TlMnNpBr6 [#163] | r2SCAN+U+rVV10 shifted to the HSE06 gap | long-wavelength refractive index 1.86 | high-frequency relative permittivity 3.46 | optical constant n at 589 nm 1.90 | long-wavelength birefringence 0.036 | double refraction for 589 nm light 0.042 | Vd 30
Mo10Si5P [I422] | DFT-r2SCAN | calculated energy band gap 0.00 eV
TiVAt6 [P-31m] | r2SCAN+rVV10 | separation of the two highest valence bands in the VBM spin channel 0.00 eV
BiAlGeO5 [#55] | DFT-r2SCAN | electron effective mass along [100] 0.45 m0 | electron effective mass along [001] 0.48 m0 | electron effective mass along b 0.89 m0
FeSi-type CoSi | rVV10 | elastic modulus C33 359 GPa | elastic modulus C44 116 GPa | elastic modulus C66 116 GPa; vs measured: C44 115.9 GPa (single crystal, 300 K)
Sc8Zr2ZnHg [#139], -2% uniaxial strain along [110] | DFT-PBEsol | lowest ω_opt(Γ) (< 0 if imaginary) 60.11 cm-1
AlSbO3 [#148] | rev-vdW-DF2 | net magnetization 0.00 Bohr magnetons per atom
RbIn4 [#139] | the RPA on the volume (on r2SCAN's orbitals) | RPA atomic volume 30.32 Å³/atom
YPd2O4 [I41/a] | DFT-r2SCAN | mean on-site force constant Φii of Y 179 N/m | mean on-site force constant Φii of Pd 382 N/m | mean on-site force constant Φii of O 215 N/m
Y3RuO6 [#148], (31-42) slab | DFT-r2SCAN (remark: may be polar) | surface energy per unit area 1.36 J/m²
RbAuSe [#63] | DFT-HSE06 | calculated smallest valence-to-conduction band gap at the same k-point 2.988 eV
Mn4Co8GeSi3 [R-3m] | DFT-r2SCAN | ρλ product along the least favorable axis 17.2 ×10⁻¹⁶ Ω m² | spin polarization of the current 100 %
C14H24CoN2O15P4 [#15] | rVV10 | enthalpy of formation -0.77 eV per atom
C8H9BrN2O4 [#2] | r2SCAN+rVV10 | electron effective mass 18.00 m0
NaBiS2 [#15] | r2SCANh | calculated energy band gap 1.51 eV; vs measured: NaBiS2 (alloy, Fm-3m): band gap 1.4 eV (nanostructure, optical absorption)
BaSr2Y6O12 [P-6] | r2SCAN shifted to the HSE06 gap | refractive index perpendicular to the c axis at 589 nm 1.95 | index of refraction along c at a wavelength of 589 nm 1.96
Cu2CdSiSeTe3 [Cm], -2% uniaxial strain along [100] | GW (G₀W₀@HSE06) | calculated smallest valence-to-conduction band gap at the same k-point 1.289 eV
ScPdCuGe2 [#119] | rMS-RPBEl | V/N 16.5 Å³/atom
Co8In [I4/mmm] | DFT-r2SCAN | cobalt 3d density of states at the Fermi energy per eV per cobalt atom 0.55 | indium 5s density of states at the Fermi energy per eV per indium atom 0.054 | indium 5p density of states at the Fermi energy per eV per indium atom 0.22
Zr2CuSb3 [#115] | PBEsol with spin–orbit coupling | superconducting critical temperature Tc at μ* = 0.10 0.83 K | superconducting critical temperature Tc at μ* = 0.16 0.15 K
NiRhZnGe [#119] | DFT-r2SCAN | 3d-projected electron count per Ni site in the occupied bands 9.0 | mean energy of the filled nickel 3d states measured from the Fermi level -2.14 eV | 4d-projected electron count per Rh site in the occupied bands 8.6 | mean energy of the filled rhodium 4d states measured from the Fermi level -3.14 eV | 3d-projected electron count per Zn site in the occupied bands 10 | mean energy of the filled zinc 3d states measured from the Fermi level -7.95 eV
Co5Ni3 [#65] | DFT-r2SCAN | net magnetization 1.42 Bohr magnetons per atom
NaInSe2 [#141] | r2SCAN+rVV10 | enthalpy of formation -0.96 eV per atom
HfNbC2 [#166] | DFT-r2SCAN | 11 component of the elastic stiffness tensor in Voigt notation 551 GPa | 12 component of the elastic stiffness tensor in Voigt notation 134 GPa | 13 component of the elastic stiffness tensor in Voigt notation 156 GPa | 33 component of the elastic stiffness tensor in Voigt notation 528 GPa | 44 component of the elastic stiffness tensor in Voigt notation 223 GPa | 14 component of the elastic stiffness tensor in Voigt notation 26.8 GPa